Computed values

Task: estimate the r2SCAN+rVV10+SOC result for a nanosheet of monoclinic SnGeF₄ (P2₁) (1 layer) (remark: doubtful: it includes the strain energy of another functional's geometry).
Answer: cleavage energy 0.40 J/m²

Q: What does HSE06 give for WMoS3Se (Pm)?
A: The theoretical band-gap energy is 1.31 eV.

Task: estimate the r²SCAN result for monoclinic Mg₄Al₃Ge₄ (C2/m).
Answer: magnetization M 0.00 Bohr magnetons per atom

Task: estimate the PBEsol result for LiNi2Sn (Fm-3m).
Answer: theoretical band-gap energy 0.00 eV

Task: estimate the r²SCAN result for rhombohedral CsSbBr₆ (R3̄).
Answer: volume per atom 36.1 Å³ per atom

Q: What does r2SCAN+rVV10 give for rhombohedral CuSbCl₆ (R3)?
A: The theoretical density is 3.34 g/cm³, the ΔE vs. competing phases is 46 meV/atom and the cohesive energy is 2.72 eV/atom.

Task: estimate the r2SCAN+rVV10 result for orthorhombic KSbBr₄ (Pnna).
Answer: magnetization M 0.00 Bohr magnetons per atom

Q: What does r2SCAN+U give for tetragonal BeNi₂OF₄ (I4₁/amd)?
A: The theoretical Eg^dir is 3.82 eV.

Q: What does r²SCAN give for cubic CdTl₆Sb (Fm3̄m)?
A: The theoretical density is 10.30 g/cm³, the ΔE vs. competing phases is 88 meV/atom, the cohesive energy is 1.97 eV/atom and the DOS at the Fermi level is 0.52 per eV per atom.

Task: estimate the HSE06@PBE result for MgHgTe2 (R3m).
Answer: theoretical band-gap energy 1.00 eV

Experimentally, YCo3B2 (P6/mmm) has a = 5.042 Å (298 K).
Q: What does PBEsol give for hexagonal YCo₃B₂ (P6/mmm)?
A: The a-axis length is 4.944 angstrom, the c is 2.981 angstrom, the theoretical density is 7.563 g/cm³, the mean distance to the closest neighbouring atom is 2.195 angstrom and the mean nearest-neighbour (NN) distance of yttrium for a coordination number of 20 is 2.886 angstrom.

Task: estimate the r²SCAN result for tetragonal NbRuRhGa (P4mm).
Answer: formation enthalpy -0.50 eV/atom

Q: What does r²SCAN give for cubic Li₂AgPb (F4̄3m)?
A: The theoretical density is 7.30 g/cm³, the ΔE vs. competing phases is -15 meV/atom, the cohesive energy is 2.51 eV/atom and the DOS at the Fermi level is 0.26 per eV per atom.

Task: estimate the HSE06 result for tetragonal Li₂MgSiSe₄ (I4̄).
Answer: theoretical Eg^dir 3.88 eV

Task: estimate the PBE result for trigonal LaScRu₄ (P3̄m1).
Answer: volume per atom 17.7 Å³ per atom

Task: estimate the PBEsol result for hexagonal Ti₂CSb (P6₃/mmc).
Answer: formation enthalpy -0.77 eV/atom

Task: estimate the r²SCAN result for monoclinic NaMo₂S₄ (C2/m).
Answer: formation enthalpy -1.02 eV/atom

In the lab, BaMnSb2 (I4/mmm) shows a volume of 31.22 Å³/atom (diffraction).
Task: estimate the PBE result for BaMnSb2 (P4/nmm).
Answer: volume per atom 30.5 Å³ per atom

Task: estimate the r²SCAN result for monoclinic LuMgF₅ (C2/c).
Answer: formation enthalpy -4.11 eV/atom

Task: estimate the PBEsol result for tetragonal TiHfC₂ (P4/mmm).
Answer: theoretical density 9.314 g/cm³, mean distance to the closest neighbouring atom 2.230 angstrom, a-axis length 3.164 angstrom, c 4.460 angstrom and avg. NN distance at the Hf site (6 neighbors) 2.235 angstrom

Q: What does r²SCAN give for tetragonal CaZn₂Al₂ (I4/mmm)?
A: The magnetization M is 0.00 Bohr magnetons per atom.

Task: estimate the r²SCAN result for rhombohedral Ni₃InPbS₂ (R3̄m).
Answer: formation enthalpy -0.42 eV/atom

Q: What does G0W0 with spin-orbit coupling give for Tl2TeO3 (P21/c)?
A: The theoretical band-gap energy is 3.44 eV.

Q: What does r²SCAN give for hexagonal SrLa₄Ge₃ (P6̄c2)?
A: The theoretical density is 5.72 g/cm³, the ΔE vs. competing phases is 65 meV/atom, the cohesive energy is 4.43 eV/atom and the DOS at the Fermi level is 0.41 per eV per atom.

Q: What does r2SCAN+D3 give for orthorhombic BaN₂ (Pnma)?
A: The theoretical density is 5.01 g/cm³, the ΔE vs. competing phases is 27 meV/atom and the DOS at the Fermi level is 0.59 per eV per atom.

Task: estimate the PBEsol result for trigonal RuAgRh₂ (P3m1).
Answer: softest optical mode frequency at q = 0 (negative if unstable) 67.68 cm-1, ρph(300 K) in the ab plane 16.04 μΩ-cm, c-axis electron-phonon resistivity at 300 K 32.95 μΩ-cm, electron-phonon mass enhancement parameter λ 0.478 and electron MFP at 300 K 3.901 nm

Q: What does r2SCAN+U give for triclinic FeInI₄Br (P1)?
A: The magnetization M is 0.00 Bohr magnetons per atom.

Task: estimate the r2SCAN+U result for LiNbO3-type LiUO₃.
Answer: largest atom-resolved magnetic moment 0.93 Bohr magnetons, net magnetization 0.00 T and ferromagnetic stabilization energy relative to the lowest competing magnetic order -7 meV per magnetic atom

Q: What does the learned potential PET-MAD (on structures that it relaxed and DFT didn't) give for rhombohedral AgInSe₂ (R3̄m) (ion: Ag, by: vacancy)?
A: The Ag vacancy migration barrier from a machine-learned potential is 0.36 eV.

Q: What does r2SCAN with independent particles and HSE06's gap give for monoclinic Cd(SeCN)₂ (P2₁/c) (gap: HSE06, wavelength: 589, thickness: 500)?
A: The high-frequency dielectric constant ε∞ in the independent-particle approximation is 4.02.

Q: What does r²SCAN give for trigonal Y₄ScSi₃ (P3̄1m) (wavelength: 633, thickness: 10)?
A: The C* is 1, the α_sol (flat surface) is 52 %, the daylight transmittance at a film thickness of 10 nm is 27 %, the spectral width of the hyperbolic region is 0.00 eV and the difference in reflectivity between polarization directions at a wavelength of 633 nm is 0 points.

Task: estimate the VASP (PBEsol) result for WSe₂ doped to 10^17.1 cm⁻³ with niobium, grown at 600 °C in 10^−3.5 bar of hydrogen with the anion chemical potential a fraction 0.3 of the way from the anion-poor to the anion-rich limit, and subsequently annealed at 425 °C (remark: in holes, at the solubility limit).
Answer: log10 of the doping limit in cm⁻³ 20.92